Computed values

Formula & Space group & experiment & Method & Result \\
\hline
ZrSnTe$_3$(011) & Fddd, no. 70 & - & r2SCAN meta-GGA & surface energy 0.2 J/m2 \\
Er$_2$MoO$_6$ & C2/c, no. 15 & volume 12.58 Å³/atom (diffraction) & r2SCAN meta-GGA & mean atomic volume 12 Å³ per atom \\
Pnma BiF3(010) on Fm-3m SnTe(100) & - & - & r2SCAN+rVV10 & work of separation W$_{sep}$ 0.32 J/m2; shortest nearest-neighbor distance across the interface 2.85 angstrom; interface dipole Δ -0.01 eV \\
CoNi$_3$Pt$_4$ & I4/mmm, no. 139 & - & r2SCAN meta-GGA & size of the spin moment per cobalt atom with spin-orbit interaction included 2.22 μB; size of the spin moment per nickel atom with spin-orbit interaction included 0.97 μB; size of the spin moment per platinum atom with spin-orbit interaction included 0.38 μB; total spin magnetic moment with spin-orbit coupling 6.32 μB per formula unit \\